First-principles data

Within DFT-PBEsol, rhombohedral lanthanum aluminate is found to have a lattice constant a of 5.359 angstrom, a lattice constant c of 13.06 angstrom, a ρ_calc of 6.559 g cm⁻³, an average nearest-neighbour interatomic distance of 2.018 angstrom, a min. Al–1NN distance of 1.902 angstrom and a d_max from Al to its first coordination shell of 1.902 angstrom. When it is measured, a = 3.79 Å (pseudo-cubic perovskite, single crystal, pseudo-cubic lattice parameter) and the density is 6.51 g/cm³ (rhombohedral perovskite).
Within DFT-PBEsol, CGe2Si5 (space group Pmm2) is found to have a lattice constant a of 3.705 angstrom, a cell parameter along the b axis of 7.426 angstrom and a lattice constant c of 5.229 angstrom.
Within DFT-PBEsol, C2TaW (space group P-6m2) is found to have a lattice constant a of 2.954 angstrom, a lattice constant c of 11.39 angstrom, a ρ_calc of 14.99 g cm⁻³ and an average nearest-neighbour interatomic distance of 2.200 angstrom.
GeSi3 (space group P-4m2) (-2.4% (001) biaxial strain) was studied in DFT-r2SCAN, where its lattice constant a equals 3.791 angstrom, its lattice constant c equals 5.581 angstrom, its ρ_calc equals 3.248 g cm⁻³, its average nearest-neighbour interatomic distance equals 2.346 angstrom, its min. Si–1NN distance equals 2.338 angstrom and its d_max from Si to its first coordination shell equals 2.370 angstrom.
Within DFT-PBEsol, zinc-blende CdTe (space group F-43m) is found to have a lattice constant a of 6.503 angstrom, a ρ_calc of 5.798 g cm⁻³, an average nearest-neighbour interatomic distance of 2.816 angstrom and a mean bond length at the Cd site for 4-fold coordination of 2.816 angstrom. Measurements on it find a = 6.48 Å (zincblende, 300 K) and a density of 5.85 g/cm³ (300 K).
Al2AsP (space group P-4m2) (+2% (001) biaxial strain) was studied in DFT-PBEsol, where its lattice constant a equals 4.019 angstrom, its lattice constant c equals 5.453 angstrom, its ρ_calc equals 3.013 g cm⁻³, its average nearest-neighbour interatomic distance equals 2.415 angstrom, its min. As–1NN distance equals 2.457 angstrom and its d_max from As to its first coordination shell equals 2.457 angstrom.
A boron atom occupying a nitrogen lattice site (next to 2 Ti and 4 Zr) in N2TiZr (space group P4/mmm) (site fraction 1/16) was studied in DFT-PBE, where its lattice constant a equals 3.163 angstrom, its lattice constant c equals 4.450 angstrom, its mean dopant-site bond length (CN = 6) equals 2.234 angstrom and its relative change in volume per atom equals 1.205 %.
InN2Sc (space group P-4m2) (uniaxial strain ε = -1.2% along [001]) was studied in DFT-PBEsol, where its lattice constant a equals 3.511 angstrom, its lattice constant c equals 4.777 angstrom, its ρ_calc equals 5.296 g cm⁻³, its average nearest-neighbour interatomic distance equals 2.105 angstrom, its min. N–1NN distance equals 2.087 angstrom and its d_max from N to its first coordination shell equals 2.160 angstrom.
Within DFT-r2SCAN, alpha-germanium telluride (+0.75% (0001) biaxial strain) is found to have a lattice constant a of 4.218 angstrom, a lattice constant c of 10.93 angstrom, a ρ_calc of 5.923 g cm⁻³, an average nearest-neighbour interatomic distance of 2.827 angstrom, a min. Ge–1NN distance of 2.827 angstrom and a d_max from Ge to its first coordination shell of 3.287 angstrom. Experiment gives unstrained GeTe (R3m) a density of 6.2 g/cm³. Experiment gives unstrained GeTe (rhombohedral distorted rocksalt, R3m) a = 4.165, c = 10.67 Å (309 K, hexagonal setting, neutron powder diffraction).
galena (lead sulfide) (space group Fm-3m) (at p = 3 GPa) was studied in DFT-r2SCAN, where its lattice constant a equals 5.882 angstrom, its ρ_calc equals 7.808 g cm⁻³, its average nearest-neighbour interatomic distance equals 2.941 angstrom, its min. Pb–1NN distance equals 2.941 angstrom, its d_max from Pb to its first coordination shell equals 2.941 angstrom and its ΔV/V0 equals -4.579 %. Measurements on PbS (cubic, Fm-3m) at ambient pressure find a density of 7.5 g/cm³. Measurements on PbS (halite, Fm-3m) at ambient pressure find a = 5.936 Å (298 K).
Within DFT-PBEsol, alpha-tantalum hemicarbide (uniaxial strain ε = +3% along [0001]) is found to have a lattice constant a of 3.076 angstrom, a lattice constant c of 5.068 angstrom, a ρ_calc of 14.95 g cm⁻³, an average nearest-neighbour interatomic distance of 2.185 angstrom, a min. Ta–1NN distance of 2.185 angstrom and a d_max from Ta to its first coordination shell of 2.185 angstrom. In the lab, unstrained Ta2C (P-3m1) shows a = 3.094, c = 4.918 Å and a density of 15 g/cm³.
A sheet of TaS2 was studied in DFT-PBEsol, where its lattice constant a equals 3.296 angstrom, its average nearest-neighbour interatomic distance equals 2.459 angstrom, its vertical height h between the lowest and highest atoms equals 3.113 angstrom, its min. Ta–1NN distance equals 2.459 angstrom and its d_max from Ta to its first coordination shell equals 2.459 angstrom.
Within DFT-PBEsol, V (space group Im-3m) (at 3 GPa) is found to have a lattice constant a of 2.945 angstrom, a ρ_calc of 6.622 g cm⁻³, an average nearest-neighbour interatomic distance of 2.551 angstrom, a min. V–1NN distance of 2.551 angstrom, a d_max from V to its first coordination shell of 2.551 angstrom and a ΔV/V0 of -1.470 %. Experimentally, V (Im-3m) at ambient pressure has a density of 6100 kg/m³ (at STP). Experimentally, V (bcc, Im-3m) at ambient pressure has a = 3.028 Å.
Within DFT-r2SCAN, GaN2Y (space group P-4m2) is found to have a lattice constant a of 3.474 angstrom, a lattice constant c of 4.857 angstrom, a ρ_calc of 5.288 g cm⁻³, an average nearest-neighbour interatomic distance of 2.073 angstrom, a min. Ga–1NN distance of 2.023 angstrom and a d_max from Ga to its first coordination shell of 2.023 angstrom.
CGeTi2 MAX phase (space group P6_3/mmc) (uniaxial strain ε = -1.5% along [0001]) was studied in DFT-PBEsol, where its lattice constant a equals 3.066 angstrom, its lattice constant c equals 12.69 angstrom, its ρ_calc equals 5.799 g cm⁻³, its average nearest-neighbour interatomic distance equals 2.252 angstrom, its min. Ti–1NN distance equals 2.104 angstrom and its d_max from Ti to its first coordination shell equals 2.104 angstrom. Experiment gives unstrained CGeTi2 (P63/mmc) a = 3.078 Å (powder) and a density of 5.68 g/cm³ (theoretical density from lattice parameters).
Within DFT-PBEsol, lithium fluoride is found to have a lattice constant a of 4.003 angstrom, a ρ_calc of 2.686 g cm⁻³, an average nearest-neighbour interatomic distance of 2.002 angstrom, a min. F–1NN distance of 2.002 angstrom and a d_max from F to its first coordination shell of 2.002 angstrom. In experiments on it, a = 4.026 Å and the density is 2.64 g/cm³ (cubic, 298 K).
Within PBE+D3(BJ), C substituting for N in GaBNP (space group P-6m2) (1 in 9) is found to have a lattice constant a of 3.210 angstrom, a lattice constant c of 6.689 angstrom, a mean dopant-site bond length (CN = 3) of 1.902 angstrom and a relative change in volume per atom of 0.139 %.
Fe substituting for Ta in TaMoS4 (space group P-6m2) (1 in 4) was studied in PBE+D3(BJ) (remark: doubtful), where its lattice constant a equals 3.189 angstrom, its lattice constant c equals 11.96 angstrom, its mean dopant-site bond length (CN = 6) equals 2.325 angstrom and its relative change in volume per atom equals -2.730 %.
Within DFT-PBEsol, hexagonal rhenium diboride (at p = 4 GPa) is found to have a lattice constant a of 2.880 angstrom, a lattice constant c of 7.429 angstrom, a ρ_calc of 12.94 g cm⁻³, an average nearest-neighbour interatomic distance of 1.945 angstrom, a min. Re–1NN distance of 2.216 angstrom and a d_max from Re to its first coordination shell of 2.239 angstrom. In the lab, ReB2 (P63/mmc) at ambient pressure shows a = 2.899, c = 7.493 Å (synchrotron powder XRD) and a density of 12.669 g/cm³ (X-ray).
Within DFT-PBEsol, silver tantalate (space group R-3c) is found to have a lattice constant a of 5.481 angstrom, a lattice constant c of 13.81 angstrom, a ρ_calc of 9.345 g cm⁻³, an average nearest-neighbour interatomic distance of 2.067 angstrom and a shortest interatomic contact of 1.991 angstrom. As measured, AgTaO3 (perovskite type) has a density of 9.244 g/cm³ (X-ray cell volume).
Within DFT-r2SCAN, a sulfur atom occupying an arsenic lattice site (site 2 of 3) in As5Ga3In3P (space group Pmm2) (with 10% sulfur) is found to have a lattice constant a of 4.131 angstrom, a cell parameter along the b axis of 12.48 angstrom, a lattice constant c of 5.866 angstrom, a mean dopant-site bond length (CN = 4) of 2.574 angstrom and a relative change in volume per atom of 0.563 %.
Within DFT-PBEsol, ruthenium is found to have a lattice constant a of 2.689 angstrom, a lattice constant c of 4.250 angstrom, a ρ_calc of 12.61 g cm⁻³, an average nearest-neighbour interatomic distance of 2.632 angstrom, a min. Ru–1NN distance of 2.632 angstrom and a d_max from Ru to its first coordination shell of 2.689 angstrom. When it is measured, a = 2.706, c = 4.281 Å (single crystal, 293 K, X-ray diffraction) and the density is 12.44 g/cm³.
hexagonal La2O3 (space group P-3m1) (-1% uniaxial strain along [11-20]) was studied in DFT-PBEsol, where its lattice constant a equals 3.913 angstrom, its lattice constant c equals 6.053 angstrom, its ρ_calc equals 6.797 g cm⁻³, its average nearest-neighbour interatomic distance equals 2.411 angstrom, its min. O–1NN distance equals 2.344 angstrom and its d_max from O to its first coordination shell equals 2.735 angstrom. Experimentally, unstrained La2O3 (P-3m1) has a = 3.938, c = 6.136 Å (298 K) and a density of 6.51 g/cm³ (approximate).
Within DFT-PBEsol, an antimony atom occupying a magnesium lattice site (site 2 of 2) in Mg3Se4Zn (space group Cmmm) (site fraction 1/12) is found to have a lattice constant a of 7.714 angstrom, a cell parameter along the b axis of 10.92 angstrom, a lattice constant c of 3.847 angstrom, a mean dopant-site bond length (CN = 6) of 2.796 angstrom and a relative change in volume per atom of 2.398 %.
Within DFT-PBEsol, Zr3CN2 (space group I4/mmm) is found to have a lattice constant a of 3.243 angstrom, a lattice constant c of 13.82 angstrom, a ρ_calc of 7.168 g cm⁻³ and an average nearest-neighbour interatomic distance of 2.285 angstrom.
AlBP2 (space group P3m1) was studied in DFT-PBEsol, where its lattice constant a equals 3.486 angstrom, its lattice constant c equals 5.989 angstrom, its ρ_calc equals 2.628 g cm⁻³, its average nearest-neighbour interatomic distance equals 2.079 angstrom, its min. P–1NN distance equals 1.977 angstrom and its d_max from P to its first coordination shell equals 2.373 angstrom.
Within DFT-PBEsol, Heusler Ni2ScSn is found to have a lattice constant a of 6.178 angstrom, a ρ_calc of 7.918 g cm⁻³ and an average nearest-neighbour interatomic distance of 2.675 angstrom. Experiment gives it a = 6.228 Å (diffraction).
rutile tin dioxide (space group P4_2/mnm) (at p = 6 GPa) was studied in DFT-PBEsol, where its lattice constant a equals 4.715 angstrom, its lattice constant c equals 3.200 angstrom, its ρ_calc equals 7.036 g cm⁻³, its average nearest-neighbour interatomic distance equals 2.039 angstrom, its min. O–1NN distance equals 2.039 angstrom and its d_max from O to its first coordination shell equals 2.058 angstrom. When SnO2 (rutile, P42/mnm) at ambient pressure is measured, a = 4.735 Å. When SnO2 (tetragonal, P42/mnm) at ambient pressure is measured, the density is 6.85 g/cm³ (298 K).
Al2AsSb (space group Pmm2) was studied in DFT-PBEsol, where its lattice constant a equals 4.782 angstrom, its cell parameter along the b axis equals 5.372 angstrom, its lattice constant c equals 3.162 angstrom, its ρ_calc equals 5.123 g cm⁻³ and its average nearest-neighbour interatomic distance equals 2.687 angstrom.
Within DFT-PBEsol, hexagonal tantalum diboride (at p = 9 GPa) is found to have a lattice constant a of 3.063 angstrom, a lattice constant c of 3.254 angstrom, a ρ_calc of 12.72 g cm⁻³, an average nearest-neighbour interatomic distance of 1.980 angstrom, a min. B–1NN distance of 1.768 angstrom and a d_max from B to its first coordination shell of 1.768 angstrom. As measured, TaB2 (AlB2 type, P6/mmm) at ambient pressure has a = 3.088 Å (X-ray diffraction). As measured, TaB2 (P6/mmm) at ambient pressure has a density of 12.58 g/cm³.
Within DFT-PBEsol, rock-salt rubidium chloride (space group Fm-3m) is found to have a lattice constant a of 6.544 angstrom, a ρ_calc of 2.866 g cm⁻³ and an average nearest-neighbour interatomic distance of 3.272 angstrom. As measured, it has a = 6.56 Å (NaCl type (B1)) and a density of 2.76 g/cm³ (NaCl type).
Within DFT-PBEsol, a sulfur atom occupying a nitrogen lattice site in molybdenum mononitride (space group P6_3/mmc) (site fraction 1/16) is found to have a lattice constant a of 2.859 angstrom, a lattice constant c of 11.41 angstrom, a mean dopant-site bond length (CN = 6) of 2.293 angstrom and a relative change in volume per atom of 2.785 %.